Calculations on rhombohedral cadmium silicon arsenide (R3m, no. 160) (under biaxial strain of -2.4% in the (0001) plane) with PBEsol yield a calculated Eg of 0.00 eV. Measurements on unstrained CdSiAs2 (I-42d) find a band gap of 1.55 eV. With HSE06@PBE, we obtain for lithium niobite (LiNbO2) (external pressure of 16 GPa) a calculated Eg of 2.54 eV. Calculations on LiAlO2 (P4mm) (on the lattice of LiGaO2) with HSE06 yield a calculated Eg of 2.11 eV. Calculations on cubic Al3InP4 (P-43m, no. 215) with PBEsol yield a calculated Eg of 1.64 eV. With HSEsol, we obtain for trigonal Rb2SnAs2S6 (P-3, no. 147) a calculated Eg of 1.91 eV. With HSE06@PBE, we obtain for rock-salt calcium sulphide (Fm-3m, no. 225) (under biaxial strain of +1.6% in the (001) plane) a calculated Eg of 3.55 eV. As measured, unstrained CaS (Fm-3m) has a band gap of 4.4 eV. With rVV10, we obtain for a (100)-oriented slab of titania (ca. 14 Å thick, outermost oxygen exchanged for selenium) a calculated Eg of 0.00 eV. Calculations on LiAgF2 (Cm) with PBEsol yield a calculated Eg of 0.86 eV. With HSE03, we obtain for trigonal Cd6S3TeSe2 (P31m, no. 157) a calculated Eg of 1.24 eV. Calculations on ThPd (Pnma) with PBE yield a calculated Eg of 0.00 eV. Calculations on tetragonal Na2PtH4 (I4/mmm, no. 139) (under biaxial strain of -1% in the (001) plane) with PBE yield a calculated Eg of 2.08 eV. Calculations on trigonal Au3CdPb (P3m1, no. 156) with PBE yield a calculated Eg of 0.00 eV. With HSE06@PBE, we obtain for BeZnSeTe (R3m) (-3% biaxial strain in the (0001) plane, other dimensions held) a calculated Eg of 2.52 eV. With r2SCAN, we obtain for orthorhombic BaSi5PN9 (Pmn2_1, no. 31) a calculated Eg of 3.78 eV. Calculations on cubic perovskite cesium germanium triiodide with HSE06 yield a calculated Eg of 0.71 eV. Measurements on CsGeI3 (phase not stated) find a band gap of 1.6 eV (298 K, direct, p-type, approximate). With vdW-DF2, we obtain for LaRu3Pb2 (P6/mmm) a calculated Eg of 0.00 eV. With HSE06, we obtain for ZnBeCr4S8 (F-43m) a calculated Eg of 2.39 eV. With HSE06, we obtain for orthorhombic Hf3GeO8 (Pca2_1, no. 29) a calculated Eg of 6.12 eV. Calculations on zinc-blende aluminium phosphide (F-43m, no. 216) with HSE06 yield a calculated Eg of 2.28 eV. Experiment gives AlP (F-43m) a band gap of 2.45 eV (zincblende, 298 K, indirect). Calculations on Si4BC4S (P3m1) with HSE06 yield a calculated Eg of 2.20 eV. Calculations on famatinite Cu3SbS4 (I-42m) with HSE06 yield a calculated Eg of 0.83 eV. In experiments on Cu3SbS4 (I-42m), the band gap is 0.74 eV (famatinite, 298 K). With DD-r2SCANH with spin-orbit coupling, we obtain for BaCd2P2 (P-3m1) a calculated Eg of 1.61 eV. Measurements on it find a band gap of 1.46 eV (powder, photoluminescence). With PBEsol, we obtain for Ti2VTa2C5 (R-3m) (+1.5% biaxial strain in the (0001) plane, other dimensions held) a calculated Eg of 0.00 eV. Calculations on rhombohedral MgBe4CdAs4 (R3m, no. 160) with HSE06 yield a calculated Eg of 0.33 eV.